DFT results

r2SCAN gives AgIn2Ga2 in P4/mbm a volume of 21 Å³/atom. r2SCAN gives CuPdOSe in P4/nmm an electrons per atom (filled shells, Se 4p) of 3.4 and a band centre from the Fermi level (filled shells, Se 4p) of -5.28 eV. r2SCAN+U predicts that Sr6MnIn(BO3)6 in P-1 (at 300 K) has a lattice thermal conductivity of 2.4 W/(m K), an isotopically pure lattice thermal conductivity of 2.4 W/(m K), a lattice thermal conductivity in 100 nm grains of 1.9 W/(m K), a lattice thermal diffusivity of 1.0 mm²/s, an isochoric heat capacity of 2.34 MJ/(m³ K) and a heat capacity weighted anharmonic linewidth percent of frequency of 2.4. r2SCAN+rVV10 predicts that hexagonal PtSb(10-10)/rhombohedral Sb<sub>2</sub>TeSe<sub>2</sub>(0001) has a shortest distance across of 3.24 Å. r2SCAN+U predicts that NpZrO3 in Pmc21 has an electrons per atom (filled shells, Np 6d) of 1.3, a band centre from the Fermi level (filled shells, Np 6d) of -6.05 eV, an electrons per atom (filled shells, Np 5f) of 4.2, a band centre from the Fermi level (filled shells, Np 5f) of -1.83 eV, an electrons per atom (filled shells, Zr 4d) of 2.0 and a band centre from the Fermi level (filled shells, Zr 4d) of -5.31 eV. r2SCAN and r2SCAN+rVV10 predicts that Ba2Cu2Te2S in C2/m has an electronic permittivity of 7.86, an ionic permittivity of 7.18, a refractive index of 2.80, a birefringence of 0.127, a reflectance below the gap of 0.225 and an electronic polarisability of 31.6 Å³ per formula unit. r2SCAN+U gives hexagonal CsMnF<sub>3</sub> a Neel temperature of 42 K, a mean field temperature of 69 K, a Curie Weiss temperature of -70 K, a magnon bandwidth of 9.3 meV, a fastest magnon speed of 1.9 km/s and a slowest magnon speed of 1.4 km/s. Experiment gives it a Néel temperature of 53.5 K and a Curie-Weiss temperature of -91 K. r2SCAN gives a V<sub>Si</sub><sup>0</sup> center in monoclinic ordered TiGe<sub>0.25</sub>Si<sub>0.75</sub> in P2<sub>1</sub>/m, No. 11 (Wyckoff position 2e at (0.85, 0.25, 0.27), Si-rich limit) a formation energy of 2.4 eV.